Computed values

- Cu2MnAl Heusler alloy: DFT-HSE06 spin moment of Mn 4.15 μB; vs experiment: ordered moment 3.7 μB (for Mn, 77 K, neutron diffraction)
- manganese phosphorus trisulfide (MnPS3) (#12): HSE06+D3 (remark: D3 may have made this false) spin moment of Mn 4.41 μB; vs experiment: ordered moment 4.43 μB (monoclinic layered, antiferromagnetic, for Mn, neutron powder diffraction)